Simulation summary

L21 Au₂ZrIn | PBEsol | ρ_calc 13.14 g cm⁻³ | E_hull (compound itself excluded from the hull) 10 meV/atom | DOS at the Fermi level 0.32 per eV per atom
SmAl4C3N in C2/m | r2SCAN (remark: 4f levels left out) | calculated smallest valence-to-conduction band separation at the same k-point 1.17 eV
orthorhombic WNb₂Mo₃ in Cmmm, orthorhombic | r2SCAN | electronic DOS in a window of about ±0.2 eV centered on the Fermi energy 0.496 states/eV per atom | ħω_p (directional average) 7.177 eV | mean ρ0 × λ over crystal directions 8.143 10⁻¹⁶ Ω m²
monoclinic TaV₂Pt₈ in C2/m, monoclinic | r2SCAN | minimum V–Pt interatomic distance 2.62 Å | Pt–Pt nearest-neighbor distance 2.70 Å | minimum Ta–Pt interatomic distance 2.77 Å
brownmillerite-type Sr₂Co₂O₅ in Ima2, orthorhombic | r2SCAN | Weiss constant θ 17 K
trigonal Tl₂SnAs₂S₆ in P-3, trigonal | r2SCAN with spin–orbit coupling | spin-orbit-induced spin splitting in the valence band 0.00 meV | valence-band linear Rashba/Dresselhaus spin-splitting coefficient 0.00 eV Å | conduction-band spin splitting Δc 0.00 meV | coefficient α of the linear-in-k spin splitting in the conduction band 0.00 eV Å
1T-niobium ditelluride, +0.75% uniaxial deformation along [11-20] | rVV10 | lowest q = 0 optical phonon frequency ν_opt (minus sign if imaginary) 103.3 cm⁻¹
monoclinic KTlO in C2/m, monoclinic, -3.6% strain along [010], no Poisson relaxation | WC | hole effective mass (harmonic mean over directions) 1.494 m_e | total energy per atom referenced to zero strain 5.869 meV/atom | σ (uniaxial, tension positive) -2.343 GPa
Na2Ni2CoO6 in C2/m | r2SCAN+U | conduction-band effective mass along b 3.0 m_e | conduction-band effective mass at 9° from the c axis 4.5 m_e | conduction-band effective mass 9° off the bc-plane normal 16 m_e
monoclinic Na₂Pb₃NpS₆ in C2/m, monoclinic | r2SCAN+rVV10 | splitting between the top valence band and the next same-spin band 0.00 eV
tetragonal Cu₂PdZn₄ in I4/mmm, tetragonal | r2SCAN+SOC | electronic DOS in a window of about ±0.2 eV centered on the Fermi energy 0.241 states/eV per atom
hexagonal MgRh₆Ge₄ in P-6m2, hexagonal | r2SCAN | bare conduction-electron plasma energy Ep 3.22 eV | smallest principal value of unscreened ħω_p 3.02 eV | lowest plasmon energy ħω_pl 20.24 eV | solar-weighted absorptance of an optically thick sample 46 % | daylight transmission at 10 nm thickness 25 % | width of the hyperbolic region 0.00 eV
chalcopyrite zinc germanium nitride, carriers: electrons | PBEsol, with HSE06's band energies | μe (best axis, full e–ph matrix elements) 1300 cm2/V·s | in-plane (basal) mobility of electrons in a uniaxial crystal 1200 cm2/V·s | electron mobility along [001] (tetragonal) or [0001] (trigonal or hexagonal) 1300 cm2/V·s | weighted electron mobility μ(m*_DOS/me)^(3/2) 120 cm2/V·s | electron transport relaxation time τe 160 fs | abs(S) at ne = 10¹⁸ cm⁻³ (same model) 250 μV K⁻¹
α-magnesium orthogermanate, fluorine at the oxygen position, 8d site (0.16, 0.52, 0.27) | r2SCAN with HSE06 band edges (remark: further charges may be stable) | (+/-) transition level above the valence band 4.22 eV | (+/-) transition level below the conduction band 1.25 eV
iridium(001) on a Sn-terminated calcium stannate (010) (orthorhombic perovskite structure) substrate | r2SCAN+rVV10 | interlayer distance at the interface 1.95 Å
tetragonal Hf₂TaNbCr₈ in P-4m2, tetragonal | r2SCAN | a-axis length 4.934 Å | cell length c 6.970 Å | ρ_calc 10.24 g cm⁻³ | mean nearest-neighbour distance 2.603 Å
CsSrVO4 in P21/m | r2SCAN shifted to the HSE06 gap | refractive index in the long-wavelength limit 1.76 | optical dielectric constant 3.09 | index of refraction at 589 nm 1.79 | double refraction at long wavelengths 0.057 | optical anisotropy Δn (589 nm) 0.062 | Abbe value 36
tetragonal Ca₂InGa in P4/mmm, tetragonal | r2SCAN | indium 5s occupation number per atom 1.5 | band center ε_5s − EF of occupied In states -5.30 eV | indium 5p occupation number per atom 2.7 | band center ε_5p − EF of occupied In states -1.62 eV | gallium 4s occupation number per atom 1.6 | band center ε_4s − EF of occupied Ga states -5.90 eV
orthorhombic Ta₂Ni₃S₈ in Pbam, orthorhombic, tungsten at the tantalum position, defect formation energy minimized over growth conditions | r2SCAN with HSE06 band edges (remark: further charges may be stable) | energy of formation for net charge +1 with the electron chemical potential at the VBM -0.27 eV | energy of formation for net charge 0 with the electron chemical potential at the VBM 0.71 eV
Ca4Sn2F in I4/mmm | r2SCAN (remark: elastically unstable) | elastic constant C11 51.0 GPa | elastic constant C12 61.4 GPa | elastic constant C13 19.1 GPa | elastic constant C33 76.5 GPa | elastic constant C44 27.7 GPa | elastic constant C66 36.2 GPa
tetragonal Ta₄ZnB in P4/mcc, tetragonal | r2SCAN | mean Ta Bader volume 16.0 Å^3 | mean Zn Bader volume 15.0 Å^3 | mean B Bader volume 11.2 Å^3
cubic Sr₂GaRuO₆ in Fm-3m, cubic | r2SCAN | O-site Vzz 9.47 ×10²¹ V/m² | asymmetry parameter η of the O EFG tensor 0.03 | absolute value of the nuclear quadrupole coupling constant of oxygen 5.86 MHz | maximum oxygen nuclear quadrupole resonance (NQR) frequency 1.76 MHz
monoclinic CsLaGe₂O₆ in C2/c, monoclinic | r2SCAN with spin–orbit coupling | spin-orbit-induced spin splitting in the valence band 0.00 meV | valence-band linear Rashba/Dresselhaus spin-splitting coefficient 0.00 eV Å | conduction-band spin splitting Δc 0.00 meV | coefficient α of the linear-in-k spin splitting in the conduction band 0.00 eV Å
orthorhombic Cs₂(O₂)(OH) in Fmmm, orthorhombic | r2SCAN | mean Cs Bader volume 33.8 Å^3 | mean O Bader volume 17.1 Å^3 | mean H Bader volume 4.3 Å^3
SO3 in P21/c, electrons | HSE06 with spin–orbit coupling | 300 K Seebeck coefficient when doped to 1e+18 carriers per cubic centimeter -458 μV K⁻¹ | 300 K Seebeck coefficient when doped to 1e+19 carriers per cubic centimeter -264 μV K⁻¹ | 300 K Seebeck coefficient when doped to 1e+20 carriers per cubic centimeter -100 μV K⁻¹
alpha-manganese molybdate in C2/m, monoclinic | r2SCANh | volume 14.2 Å3/atom; vs experiment: volume = 14.23 Å³/atom (diffraction)
trigonal TlSnVI₆ in P312, trigonal | r2SCAN+U+rVV10 | net spin moment 0.00 Bohr magnetons per atom
orthorhombic PrRhZn in Pnma, orthorhombic | r2SCAN | shear modulus μ 31.0 GPa | Young modulus 83.9 GPa | Poisson's ratio ν 0.35 | ρ_calc 8.46 g cm⁻³ | bulk modulus −V(∂P/∂V) 94.7 GPa | universal anisotropic index 0.53
chalcopyrite silver gallium telluride, silver self-interstitial, defect formation energy minimized over growth conditions | r2SCAN+rVV10 with HSE06 band edges | E_form (EF at midgap) 0.96 eV
La2Mn3Ge5 in Ibam | r2SCAN | net spin moment 0.00 Bohr magnetons per atom
MnC5O5I in Cmcm | HSE06 | calculated Eg 3.73 eV
orthorhombic BaV₂O₆·H₂O in P2₁2₁2₁, orthorhombic, with r2SCAN cell and atomic positions | LAK | calculated smallest valence-to-conduction band separation at the same k-point 3.68 eV